When SnV4O12 (P-1) is calculated with r2SCAN meta-GGA, the crystallographic density D_x is 3.72 g/cm^3, the energy relative to competing phases is 38 meV per atom and the E_coh per atom is 5.63 eV per atom. We ran r2SCAN meta-GGA on GaAlSn (P21/m) and found that its average Bader volume of Ga is 19.5 Å³, its average Bader volume of Al is 15.3 Å³ and its average Bader volume of Sn is 28.4 Å³. When ScPt2Si3 (C2/m) is calculated with r2SCAN meta-GGA, the V_zz(Sc) is 3.61 ×10²¹ V/m², the η_Q(Sc) is 0.55, the absolute value of the nuclear quadrupole coupling constant of scandium is 19.2 MHz and the highest ν_NQR(Sc) is 3.98 MHz. When KZn4SbO7 (P63mc) (300 K) is calculated with r2SCAN meta-GGA, the lattice thermal conductivity κ_L in the a direction is 4.8 W m-1 K-1, the κ_ph ∥ b is 4.8 W m-1 K-1 and the LTC along the c-axis is 4.5 W m-1 K-1. We ran r2SCAN meta-GGA on KNa7Pb2O7 (P21/c) and found that its avg. Bader charge (K) is 0.82 e, its avg. Bader charge (Na) is 0.85 e, its avg. Bader charge (Pb) is 1.36 e and its avg. Bader charge (O) is -1.36 e. We ran mBEEF on RbVCl3 (P63/mmc) (keeping the CsVCl3 lattice) and found that its largest atomic spin magnetic moment is 2.687 Bohr magnetons. Measurements on unstrained RbVCl3 (P63/mmc) find an ordered moment of 2.3 μB (for V, extrapolated to 0 K). We ran r2SCAN meta-GGA on NaMg4Pd5 (P4/mmm) and found that its perceptual lightness L* is 84, its CIELAB a* is 0.00, its b* value is 6 and its CIELAB chroma C* is 6. We ran r2SCAN meta-GGA on GdY3O6 (C2) and found that its barrier height for polarisation switching, upper bound is 174 meV per atom, its upper bound to the double-well depth of the polar distortion is 159 meV per atom and its energy difference ΔE (non-polar reference minus polar structure) is 159 meV per atom. When Sr3GaSb3 (P21/c) is calculated with r2SCAN+rVV10, the compression modulus is 39 GPa. As measured, it has a bulk modulus of 39.4 GPa (polycrystal, 98% dense, 300 K, ultrasonic sound velocities). We ran r2SCAN meta-GGA on Ba2Mg3AlGe4 (P-4m2) and found that its imaginary part of the dielectric constant due to interband transitions at 3 eV is 21 and its imaginary part of the dielectric constant due to interband transitions at 5 eV is 6.4. We ran r2SCAN meta-GGA on LiLaP4O12 (C2/c) and found that its enthalpy of formation is -2.7 eV per atom. When B2 TiFe is calculated with rVV10, the enthalpy of formation is -0.5 eV per atom. In the lab, it shows a formation enthalpy of -45 kJ/mol (at 298 K, by solution calorimetry). We ran HSE06 hybrid DFT on Na_Hf in O66.67Hf33.33 glass (remark: this method missed its lab check; a learned potential made the glass) and found that its standard deviation of the site distribution of vertical levels for the -2 to -3 transition, referenced to the valence band top is 0.34 eV. When Hf2MoAu (P4/mmm) is calculated with r2SCAN meta-GGA, the η_Q(Hf) is 0.00, the highest ν_NQR(Hf) is 127 MHz, the V_zz(Mo) is 11.4 ×10²¹ V/m² and the η_Q(Mo) is 0.00. We ran DFT-LDA on Y8Fe (P-62m) and found that its net magnetization is 0.1 μB per atom. We ran PBEsol+DMFT at 600 K with a fixed double counting, paramagnetic on Y2Rh3Si5 (C2/c) and found that its charge gap of the paramagnetic DMFT solution is 0.0 eV, its DMFT mass enhancement is 1.06, its DMFT Sommerfeld coefficient per mole of formula units is 9.3 mJ/(mol K²), its max. local √⟨m_z²⟩ (DMFT) is 1.18 Bohr magnetons and its largest screened local moment along one axis from paramagnetic DMFT is 0.10 Bohr magnetons. As measured, Y2Rh3Si5 (Ibam) has a band gap of 0 eV (a metal, no gap). We ran r2SCAN meta-GGA on Sr2GeO4 (Pna21) and found that its 44 component of the elastic stiffness tensor in Voigt notation is 44.1 GPa, its 55 component of the elastic stiffness tensor in Voigt notation is 35.2 GPa and its 66 component of the elastic stiffness tensor in Voigt notation is 45.8 GPa. We ran r2SCAN meta-GGA on Sr4N2Se (Cmcm) (300 K) and found that its lattice thermal conductivity κ_L in the a direction is 1.8 W m-1 K-1, its κ_ph ∥ b is 0.90 W m-1 K-1 and its LTC along the c-axis is 1.3 W m-1 K-1. When Cu2GaAlO4 (P-3m1) is calculated with r2SCAN meta-GGA, the shear modulus μ is 76 GPa and the elastic modulus is 200 GPa. We ran r2SCAN meta-GGA on MgCo6Ge6 (Immm) and found that its real permittivity ε′ at 633 nm is 3.6 and its dielectric loss factor ε″ at 633 nm wavelength is 14. We ran rVV10 on Ga4Te3Se (Pm) and found that its crystallographic density D_x is 5.090 g/cm^3, its average nearest-neighbor distance is 2.572 angstrom, its cell length a is 7.085 angstrom, its lattice constant b is 4.100 angstrom, its lattice parameter c is 8.641 angstrom and its conventional unit cell angle β is 105.7 deg. We ran PET-OMat-S (machine-learned potential) on LaPd (Pnma) (keeping the PuPd lattice) and found that its Hill shear modulus is 16.96 GPa, its Young's modulus (Voigt–Reuss–Hill average) is 48.20 GPa, its ν (Hill average) is 0.421, its polycrystalline P-wave velocity is 3.752 km s⁻¹, its v_t (polycrystal) is 1.384 km s⁻¹ and its Debye temperature from elastic constants is 164.5 K. We ran HSE06 hybrid DFT on Cs3V2Br9 (P63/mmc) and found that its calculated energy gap is 2.2 eV. We ran r2SCAN+U on La3CoO6 (Cmc21) (remark: without LO-TO splitting) and found that its maximum zone-center phonon frequency (no LO-TO splitting) is 628 cm^-1. When C40 NbSi2 is calculated with r2SCAN meta-GGA, the electrical resistivity at 300 K is 31 μΩ·cm. Experiment gives NbSi2 (P6422) a resistivity of 50.4 μΩ cm (bulk material, depends strongly on preparation). We ran r2SCAN meta-GGA on Ta5Mo4Fe (P4/mmm) and found that its Drude plasma energy ħΩ_p is 5.35 eV, its r.m.s. Fermi speed is 5.83 ×10⁵ m/s, its electrical resistivity times electron MFP is 10.8 ×10⁻¹⁶ Ω m², its smallest principal plasma frequency is 3.50 eV, its ħω_p (max) is 6.07 eV and its best-axis ρλ is 8.42 ×10⁻¹⁶ Ω m². We ran r2SCAN+rVV10 on Cs8Au2S3 (Cmmm) and found that its E_above_hull is 81 meV per atom, its E_coh per atom is 2.68 eV per atom, its crystallographic density D_x is 4.48 g/cm^3 and its formation energy with SOC is -0.885 eV per atom. When PdCu4Al5 (P4/mmm) is calculated with r2SCAN meta-GGA, the V_zz(Pd) is 0.37 ×10²¹ V/m², the η_Q(Pd) is 0.00, the absolute value of the nuclear quadrupole coupling constant of palladium is 5.91 MHz and the highest ν_NQR(Pd) is 1.77 MHz. We ran rVV10 on NbMoSe3Te (Pmn21) and found that its compression modulus is 43 GPa. When Sr2Pt4Si2As (I-4m2) is calculated with r2SCAN meta-GGA, the V_zz(Sr) is -1.96 ×10²¹ V/m², the η_Q(Sr) is 0.95, the absolute value of the nuclear quadrupole coupling constant of strontium is 14.4 MHz, the highest ν_NQR(Sr) is 2.22 MHz, the V_zz(Si) is -1.56 ×10²¹ V/m² and the η_Q(Si) is 0.53. When AgInSiS4 (I-4) is calculated with r2SCAN meta-GGA, the 16 component of the elastic stiffness tensor in Voigt notation is -0.4 GPa. When AgCrF4 (Cmmm) is calculated with r2SCAN+U, the net magnetization is 0.5 μB per atom.